Compound & Symmetry & System & Method & Result & experimental value \\
\hline
hexagonal CrTiB & P-62m, no. 189 & - & r2SCAN meta-GGA & maximum magnetic moment on an individual atom 1.57 Bohr magnetons; magnetisation μ0M 0.51 T; magnitude of the spin polarisation of the Fermi-level density of states 9 %; energy of the lowest non-ferromagnetic order relative to the ferromagnetic state 50 meV per magnetic atom & - \\
B1 BaS & - & (110) biaxial strain, ε = -0.8% & vdW-DF-cx & cell volume per atom 32.0 Å^3/atom & unstrained BaS (Fm-3m): volume = 32.58 Å³/atom (diffraction) \\
tetragonal HgNb & P4/nmm, no. 129 & - & r2SCAN meta-GGA & formation enthalpy 0.16 eV/atom & - \\
Lu2Zr3O9 & P1 & - & r2SCAN meta-GGA & electronic dielectric constant 4.55; min. optical phonon freq. (Γ point) 58 1/cm; ω_max(Γ) with LO–TO splitting 765 1/cm; average frequency of the IR-active modes 136 1/cm & - \\
rhombohedral Cr2MgO7 & R-3, no. 148 & - & r2SCAN+rVV10 & magnetic moment 0.00 μB per atom & - \\
monoclinic Zn2P2S6 & C2/m, no. 12 & - & r2SCAN+rVV10 & mass density 3.24 g/cc; energy relative to competing phases -2 meV per atom; cohesion energy 3.41 eV/atom & density = 3.24 g/cm³ (monoclinic, calculated from X-ray cell) \\
tetragonal Mn2CsF6 & P41212, no. 92 & - & r2SCAN+rVV10 & mass density 4.11 g/cc; energy relative to competing phases -9 meV per atom; cohesion energy 4.46 eV/atom; N(EF) 0.20 per eV per atom & - \\
orthorhombic GaNi3Mg2O8 & Imm2, no. 44 & - & r2SCAN meta-GGA & magnetic moment 0.07 μB per atom & - \\
FePtNi3 & I4mm & +2% biaxial strain in the (001) plane, other dimensions held & PET-OMat-S (machine-learned potential) & strain energy per atom 12.20 meV per atom; average in-plane normal stress (+ tensile, − compressive) 7.764 GPa & - \\
hexagonal GaNi6Ge & P-6m2, no. 187 & - & r2SCAN+rVV10 & cell volume per atom 10.9 Å^3/atom & - \\
C15 Zn2Zr & - & - & r2SCAN meta-GGA & mean density of states in a window of roughly ±0.2 eV centred on EF 1.208 states/eV per atom & - \\
Tm2GaGe2 & P4/mbm & - & DFT (PBEsol) & fully quasi-harmonic average linear thermal expansivity at 300 K using the PBEsol functional 16.2 ppm/°C; degree of compensation of positive thermal expansion by NTE modes at T = 300 K, calculated with PBEsol 0.0 %; PBEsol thermal expansion mismatch with 21 × 10⁻⁶/K (average linear coefficient at 300 K) 6.0 ppm/°C & - \\
tetragonal Nb2HfSi & I-4, no. 82 & - & r2SCAN meta-GGA & mass density 9.10 g/cc; cohesion energy 6.46 eV/atom; N(EF) 0.67 per eV per atom & - \\
Rb2SrZnBi2 & I-4m2 & - & HSE06 hybrid DFT & calculated energy gap 0.37 eV & - \\
WS2 & - & atomically thin sheet, 2L, θ = 180°, S atop W & DFT-LDA & interlayer binding energy of the bilayer 0.204 J/m2 & - \\
tetragonal AlSc2N3 & I4/mmm, no. 139 & - & DFT (PBEsol) & c33 408.9 GPa; c44 182.9 GPa; VRH Poisson's ratio 0.195; aggregate compressional wave velocity VP 10.18 km s⁻¹; isotropic aggregate VS 6.265 km s⁻¹; ΘD (elastic) 944.5 K & - \\